DFT results

a hybrid's calculation of manganese's light (HSE06 ΔSCF on r2SCAN+U's structure, scaled to measurement) run on tristrontium magnesium disilicate (C2/c) finished: energy of Mn²⁺'s emission = 1.83 eV
r2SCAN+rVV10 run on monoclinic MoTe₂(001)/Ti₃AlN(100) interface finished: work of separation = 1.14 J/m², shortest distance across = 2.70 Å, contact potential = 0.507 eV
sX-LDA run on ordered Mg₀.₈Zn₀.₂S (R3m), keeping the Mg₄ZnSe₅ lattice finished: computed band gap = 2.8 eV
DFT (r2SCAN) run on V4GaC3 (P63/mmc) finished: states at the Fermi level per eV per atom of its element (V 3d) = 0.68, states at the Fermi level per eV per atom of its element (Ga 4s) = 0.001, states at the Fermi level per eV per atom of its element (Ga 4p) = 0.067, states at the Fermi level per eV per atom of its element (C 2p) = 0.025
DFT (LDA) run on AgMgZn₄ (P6̄) (remark: doubtful: the cell and its end members may not have kept one structure) finished: energy of mixing from AgZn5 and AgMg5 in the P-62m structure = -18.26 meV/atom
DFT (r2SCAN) run on BaMgP2O7 (P21/c) finished: quadrupole coupling size (Mg) = 5.25 MHz, highest NQR line (Mg) = 1.40 MHz
r2SCAN+rVV10 run on mercurous tungstate (C2/c), calculated at 600 K finished: median speed (heat carriers along the best direction) = 1.8 km/s, median lifetime (heat carriers along the best direction) = 6.1 ps
hybrid DFT (HSE06) run on CH3LaO7S (P43) finished: computed least direct gap = 6.50 eV, computed band gap with spin-orbit coupling = 6.50 eV
DFT (r2SCAN) run on Sc₂Si (Pnma) finished: log moment slope with log volume = 0.37, hydrostatic bulk modulus = 84.0 GPa
hybrid DFT (HSE06) run on germanium (R3̄m) finished: computed band gap = 0.0 eV
hybrid DFT (HSE06) run on PaIO₆ (R3̄) finished: computed band gap = 4.1 eV
DFT (r2SCAN) run on NaNiPaSe₃ (Cmcm) finished: distance to the next valence band = 0.00 eV